Crystal  Symmetry  Case  observed  Functional  Remark  Result
monoclinic Ba$_2$GaSbO  No. 11  holes  -  r2SCAN+SOC  The undoped crystal's own electrons and holes change the coefficient by 10 μV/K or more up to 10¹⁹ per cm³ at 600 K and up to 10²⁰ at 900 K, and the second set's often at heavier doping and lower temperature too. Those values, of which some even have their sign reversed, hang on the gap, and on giving electrons and holes the same relaxation time. r2SCAN usually makes a gap too narrow. HSE06 gives these bands a gap of 0.51 eV  highest power factor over relaxation time (300 K) 8.7 ×10¹⁰ W/(m K² s); highest power factor over relaxation time (900 K) 24 ×10¹⁰ W/(m K² s)
orthorhombic ZrPdAl$_2$  No. 63  -  -  r2SCAN  -  quadrupole coupling size (Pd) 104 MHz; highest NQR line (Pd) 30.5 MHz; field gradient Vzz (Al) 1.21 ×10²¹ V/m²; field gradient's asymmetry (Al) 0.13; quadrupole coupling size (Al) 4.28 MHz; highest NQR line (Al) 1.28 MHz
triclinic PtCl₂Br₂  P1̄  Te replacing Br (TeBr), 1 in 14  -  HSE06+D3(BJ)  doubtful  calculated widest gap near the Fermi level 1.420 eV
Ta$_4$AlC$_3$ MAX phase  -  -  -  r2SCAN  -  interband ε2 (0.5 eV) 58; interband ε2 (0.75 eV) 68; interband ε2 (1 eV) 34; interband ε2 (1.25 eV) 28; interband ε2 (1.5 eV) 26; interband ε2 (2 eV) 17
monoclinic PdGeSeS$_2$  No. 12  electron carriers  -  HSE06+SOC  -  highest power factor over relaxation time (300 K) 9.3 ×10¹⁰ W/(m K² s); highest power factor over relaxation time (600 K) 33 ×10¹⁰ W/(m K² s); highest power factor over relaxation time (900 K) 56 ×10¹⁰ W/(m K² s)
monoclinic La$_4$N$_2$Se$_3$  No. 15  nitrogen self-interstitial (N$_\text{i}$)  -  DD-RSH-CAM  further charges may be stable  transition level above valence band (-1/-3) 2.51 eV; transition level below conduction band (-1/-3) 0.09 eV
monoclinic TeAsI  No. 11  atomically thin sheet, 1 monolayer  -  PBEsol+D3(BJ)  -  surface electron affinity 4.30 eV
tetragonal LaY$_{14}$Sc  No. 123  -  -  r2SCAN  -  volume 33.3 Å³ per atom
cubic Ni$_2$NbSn  No. 225  -  -  r2SCAN  -  permittivity at 633 nm (ε1) 14; permittivity at 633 nm (ε2) 14
FePdPt2  R3m  -  -  r2SCAN  -  interband ε2 (3 eV) 14; interband ε2 (5 eV) 5.7
B2 TiRu  No. 221  -1.5% axial strain in the [111] direction  unstrained TiRu (Pm-3m): volume = 14.47 Å³/atom (diffraction)  HSEsol  -  volume 13.8 Å³ per atom
TbHg(110) [Pm-3m] on dysprosium dihydride (111) [Fm-3m]  -  -  -  r2SCAN+rVV10  -  work of separation 1.50 J/m²; shortest distance across 2.24 Å; contact potential 0.76 eV
cementite-type tricobalt carbide  -  -  density = 8.4 g/cm³  r2SCAN  -  density 8.69 g/cm³; energy above competing phases 234 meV/atom; cohesive energy 5.21 eV/atom; states at Fermi level 0.82 per eV per atom
Ca3Co2O7  Cmc21  -  -  r2SCAN  -  volume 10.8 Å³ per atom
monoclinic BaLa$_2$BeO$_5$  No. 14  -  -  r2SCAN  -  shear modulus 59 GPa; Young's modulus 152 GPa
Ti3CoPd2  P4/mmm  -  -  HSE06  -  calculated band gap 0.00 eV
orthorhombic KCe$_2$CuS$_4$  No. 63  -  -  r2SCAN  -  electron density of states mass 1.3 m_e; effective density of conduction states at 300 K 3.6e+19 per cm³; distance to the next conduction band of its spin 0.00 eV; hole density of states mass 26 m_e; effective density of valence states at 300 K 3.2e+21 per cm³; distance to the next valence band of its spin 0.00 eV
tetragonal Ca$_2$MnIr$_3$Si$_4$  No. 115  -  -  r2SCAN  -  magnetic moment 0.00 μB per atom
Nb5Cr4Ru  P4/mmm  -  -  r2SCAN  -  Curie temperature 407 K; mean field temperature 547 K
Ag$_2$GeS$_3$(100) [Cmc2$_1$]/copper gallium sulfide (101) [I-42d] stack  -  -  -  r2SCAN+rVV10 with HSE06 band edges  -  valence offset (film less substrate) -0.534 eV; conduction offset (film less substrate) -1.10 eV
rhombohedral CuInSeS  No. 160  T/K = 300  -  r2SCAN  metallic, and in good metals electrons carry most of the heat; the lattice part leaves out scattering by electrons, so may be too high  lattice thermal conductivity (a) 6.7 W/(m K); lattice thermal conductivity (b) 6.7 W/(m K); lattice thermal conductivity (c) 4.9 W/(m K)
monoclinic Cs$_2$GeSe$_4$  No. 12  -  -  r2SCAN+rVV10 and r2SCAN  -  strongest infrared line 330 cm-1; strongest infrared line's intensity 177 km/mol; total infrared intensity 555 km/mol; highest polar longitudinal frequency 343 cm-1
alpha-tungsten monocarbide  -  under +4.5% shear between [0001] and [11-20]  -  PBEsol  without LO-TO splitting  highest zone-center phonon 667 cm⁻¹
monoclinic RbV$_4$O$_{10}$  No. 12  -  -  r2SCAN  -  formation energy -2.55 eV per atom